Simulation summary

- β-ZrNBr, free-standing 2D crystal, 1-layer slab: PBE+D3(BJ) cleaving energy 0.3 J/m²
- Au2Ra3 (space group R-3m, no. 166): anisotropic Eliashberg theory in r²SCAN Tc (anisotropic Eliashberg, r2SCAN) 0.0 K
- InAl2N3 (space group P3m1): HSE06@PBE calculated band gap 2.2 eV
- NpBa2LiO6 (space group I4/m, no. 87), element: Np: harmonic phonons in HSE06 (as a correction to r²SCAN's) HSE06-calculated single-axis √⟨u²⟩ of Np at T = 0 K 0.0278 Å, HSE06-calculated single-axis √⟨u²⟩ of Np at T = 298 K 0.083 Å
- ZrSnSe3 (space group R-3): HSE calculated band gap 0.6 eV [experiment: ZrSnSe3 (orthorhombic needle-like phase, Pnma): band gap = 1.07 eV (powder, diffuse reflectance)]
- NiCoSi2Ge2 (space group P4mm, no. 99), 1:1 superlattice: PW91 calculated band gap 0.0 eV
- TaC/2.5 nm HfO2/0.5 nm SiO2 gate stack with 3 C in the O layer: PBEsol rigid separation ideal work of separation 8.99 J/m²
- pyrite-type OsS2: GGA-PBEsol volume per atom 15 Å³/atom [experiment: volume = 14.79 Å³/atom (diffraction)]